Q: What does PET-OMAD-S (machine-learned potential) give for Hg4MgS5 (space group R3m)?
A: The formation energy per atom is -0.43 eV per atom.

Q: What does r2SCAN+U give for PuRbCs2F6 (space group Fm-3m)?
A: The Vzz at the Cs nucleus is 0.21 ×10²¹ V/m², the ηQ(Cs) is 0.00, the size of the Cs NMR quadrupolar coupling CQ is 0.017 MHz, the max. NQR freq. (Cs) is 0.004 MHz, the Vzz at the Rb nucleus is -0.29 ×10²¹ V/m² and the ηQ(Rb) is 0.00.

Q: What does r2SCAN give for Mg on Zr's site next to Ta on Zr's site in monoclinic ZrO2 (space group P21/c)?
A: The trap level Et − Ev (-1/-2) is 4.23 eV.

Task: estimate the r2SCAN result for Ga2SiF6 (space group Pnnm).
Answer: hole effective mass along [001] 2.3 m0, effective mass of holes in the b direction 5.5 m0 and hole effective mass along a 23 m0

Q: What does r2SCAN+U give for MoBaRbF6 (space group P-31c)?
A: The Vzz at the Rb nucleus is 6.49 ×10²¹ V/m², the ηQ(Rb) is 0.00, the size of the Rb NMR quadrupolar coupling CQ is 21.0 MHz, the max. NQR freq. (Rb) is 10.5 MHz, the Vzz at the Ba nucleus is 14.9 ×10²¹ V/m² and the ηQ(Ba) is 0.00.

Q: What does MS0 give for CdI2-type VTe2 (-3% isotropic strain within the (0001) plane)?
A: The calculated band-gap energy is 0.00 eV.

Q: What does r2SCAN give for Fe2ErB2 (space group I4/mmm)?
A: The dNN(Fe–B) is 2.16 Å and the dNN(Er–B) is 2.67 Å.

Task: estimate the WC result for CuAlSSe (space group Cc).
Answer: hole effective mass mh* harmonically averaged over directions 0.458 m0

Task: estimate the PBEsol result for orthorhombic BaSi2 (-1% uniaxial strain parallel to [010]).
Answer: calculated direct band gap 0.736 eV
Measurements on BaSi2 (Pnma) find a smallest direct gap of 1.39 eV (film, 500 nm, 295 K, direct absorption edge from photocurrent spectrum).

Task: estimate the r2SCAN with HSE06 band edges result for antisite La on the Sr sublattice (La_Sr) in Ga3LaSrO7 (space group Cmm2) (Δμ at the growth limit of lowest defect ΔHf).
Answer: defect formation energy of the +1 charge state for EF at the valence band edge -3.74 eV and defect formation energy of the -1 charge state for EF at the valence band edge 5.69 eV

Q: What does r2SCAN give for Ni12PtFe3 (space group P4/mmm)?
A: The C13 is 170.1 GPa, the C33 is 293.7 GPa, the C44 is 135.5 GPa, the maximum local spin moment is 3.218 μ_B, the Hill-averaged Poisson ratio is 0.297 and the longitudinal sound velocity vl (polycrystalline) is 5.884 km/s.

Task: estimate the r2SCAN result for ZnBaP14 (space group Pnma).
Answer: mean net atomic charge of Ba from Bader analysis 1.43 e, mean net atomic charge of Zn from Bader analysis 0.67 e and mean net atomic charge of P from Bader analysis -0.15 e